PBEsol+DMFT at 600 K with a fixed double counting gives HfTi7 (P63/mmc, #194) (double counting: fixed, bands: pbesol, kelvin: 600) a magnetic-ion share of the DMFT DOS at the gap edge where that share is smaller (0 if gapless or if a wide band sets the gap) of 0.00 % and an electronic heat capacity coefficient by DMFT of 34.4 mJ/(mol K²).

r2SCAN gives V2Fe2Co (Cmc21, #36) a ΔE_hull of 220 meV atom⁻¹, an energy of cohesion of 4.62 eV/atom, a D(EF) of 0.81 per eV per atom, a γ_band of 9.50 mJ/(mol K²) and a mass per unit volume of 7.51 g cm⁻³.

r2SCAN+U gives UNb2O7 (Cmcm) a ΔE_hull of 0.0 meV atom⁻¹, a D(EF) of 0.02 per eV per atom, a γ_band of 0.5 mJ/(mol K²), a mass per unit volume of 6.82 g cm⁻³ and a DOS(EF) (with SOC) of 0.04 per eV per atom.

r2SCAN gives La4IrSn (C2/c) a ΔE_hull of 95 meV atom⁻¹, an energy of cohesion of 5.00 eV/atom, a D(EF) of 0.84 per eV per atom, a γ_band of 11.82 mJ/(mol K²), a mass per unit volume of 7.50 g cm⁻³ and a formation enthalpy with spin-orbit coupling of -0.643 eV/atom.

r2SCAN gives ZrZn2 (P63/mmc) a ΔE_hull of 15 meV atom⁻¹, an energy of cohesion of 3.24 eV/atom, a D(EF) of 0.26 per eV per atom, a γ_band of 1.80 mJ/(mol K²) and a mass per unit volume of 7.20 g cm⁻³. As measured, ZrZn2 (Fd-3m) has a Sommerfeld coefficient of 45 mJ/(mol K²) (at a low temperature, from the heat capacity, on a single crystal). As measured, ZrZn2 (cubic, Fd-3m) has a density of 7.16 g/cm³.

r2SCAN predicts that Zr5Ni2Al (I4/mmm, #139) has a ΔE_hull of 107 meV atom⁻¹, an energy of cohesion of 5.44 eV/atom, a D(EF) of 0.74 per eV per atom, a γ_band of 14.00 mJ/(mol K²) and a mass per unit volume of 6.69 g cm⁻³.

r2SCAN predicts that VMnPd2 (P4/mmm, #123) has a ΔE_hull of 7 meV atom⁻¹, an energy of cohesion of 4.42 eV/atom, a D(EF) of 0.69 per eV per atom, a γ_band of 6.48 mJ/(mol K²) and a mass per unit volume of 9.12 g cm⁻³.

r2SCAN predicts that Mg4IrPdSi2 (P-6m2, #187) has a specific heat capacity at 300 K of 0.405 J/(g K) and an electronic specific heat Cel of 0.8 J/(mol K).

r2SCAN gives Ni12Pd2Si7 (P-6, #174) a ΔE_hull of 47 meV atom⁻¹, an energy of cohesion of 5.12 eV/atom, a D(EF) of 0.33 per eV per atom, a γ_band of 16.2 mJ/(mol K²) and a mass per unit volume of 7.82 g cm⁻³.

r2SCAN+rVV10 predicts that Ba2NiPd (R3m, #160) has a ΔE_hull of 86 meV atom⁻¹, an energy of cohesion of 3.68 eV/atom, a D(EF) of 0.56 per eV per atom, a γ_band of 5.28 mJ/(mol K²) and a mass per unit volume of 5.28 g cm⁻³.

r2SCAN, harmonic, at constant volume predicts that Ti2Pt15Sn3 (R-3m, #166) has a harmonic phonon specific heat Cph at 298 K using the r2SCAN functional of 484 J/(mol K).

r2SCAN predicts that TaNbO5 (Cc) has a phonon contribution to the entropy (T = 50 K) of 11.2 J/(mol K), a phonon contribution to the entropy (T = 100 K) of 37.1 J/(mol K), a phonon contribution to the entropy (T = 200 K) of 93.1 J/(mol K), a phonon contribution to the entropy (T = 298 K) of 140.7 J/(mol K), a phonon contribution to the entropy (T = 600 K) of 243.6 J/(mol K) and a phonon contribution to the entropy (T = 1000 K) of 327.6 J/(mol K).